{"formula": "Ni2Sm2Ca", "sg": "R-3m", "case": "element: Ca", "xc": "PBEsol, harmonic, at constant volume", "harmonic heat capacity at 298 K by PBEsol [J/(mol K)]": 120.0}
{"formula": "ZnTeO4", "sg": "P2/c", "case": "element: Te", "xc": "PBEsol, harmonic, at constant volume", "harmonic heat capacity at 298 K by PBEsol [J/(mol K)]": 113.4}
{"formula": "Sn2ZnLa3", "sg": "Cmcm", "case": "element: Zn", "xc": "PBEsol, harmonic, at constant volume", "harmonic heat capacity at 298 K by PBEsol [J/(mol K)]": 146.4}
{"formula": "TaN", "sg": "P-62m", "experiment": "heat capacity 41 J/(mol K) (ε, hexagonal)", "xc": "PBEsol, harmonic, at constant volume", "harmonic heat capacity at 298 K by PBEsol [J/(mol K)]": 35.8}
{"formula": "monoclinic LaTaO4", "sg": "P21/c", "xc": "PBEsol, harmonic, at constant volume", "harmonic heat capacity at 298 K by PBEsol [J/(mol K)]": 118.2}
{"formula": "Hg3La", "sg": "P6_3/mmc", "xc": "PBEsol, harmonic, at constant volume", "harmonic heat capacity at 298 K by PBEsol [J/(mol K)]": 98.8}
{"formula": "InNd3C", "sg": "Pm-3m", "xc": "PBEsol, harmonic, at constant volume", "harmonic heat capacity at 298 K by PBEsol [J/(mol K)]": 117.5}
{"formula": "Pd2Na4O", "sg": "P4/nmm", "xc": "PBEsol, harmonic, at constant volume", "harmonic heat capacity at 298 K by PBEsol [J/(mol K)]": 163.1}
{"formula": "pyrite-type ZnSe2", "xc": "PBEsol, harmonic, at constant volume", "harmonic heat capacity at 298 K by PBEsol [J/(mol K)]": 72.0}
{"formula": "TiLaSbO6", "sg": "P312", "xc": "PBEsol, harmonic, at constant volume", "harmonic heat capacity at 298 K by PBEsol [J/(mol K)]": 172.8}
{"formula": "Ti3Si2", "sg": "P6_3/mmc", "xc": "PBEsol, harmonic, at constant volume", "harmonic heat capacity at 298 K by PBEsol [J/(mol K)]": 107.5}
{"formula": "orthorhombic TiCaO3", "experiment": "heat capacity 98 J/(mol K) (298 K)", "xc": "PBEsol, harmonic, at constant volume", "harmonic heat capacity at 298 K by PBEsol [J/(mol K)]": 98.5}
{"formula": "NbLuC2", "sg": "R-3m", "xc": "PBEsol, harmonic, at constant volume", "harmonic heat capacity at 298 K by PBEsol [J/(mol K)]": 75.6}
{"formula": "ZrCuCsSe3", "sg": "Cmcm", "xc": "PBEsol, harmonic, at constant volume", "harmonic heat capacity at 298 K by PBEsol [J/(mol K)]": 144.0}
{"formula": "Ga5Sc3O12", "sg": "Ia-3d", "xc": "PBEsol, harmonic, at constant volume", "harmonic heat capacity at 298 K by PBEsol [J/(mol K)]": 380}
{"formula": "InNiCe", "sg": "P-62m", "case": "element: Ni", "xc": "PBEsol, harmonic, at constant volume", "harmonic heat capacity at 298 K by PBEsol [J/(mol K)]": 72.6}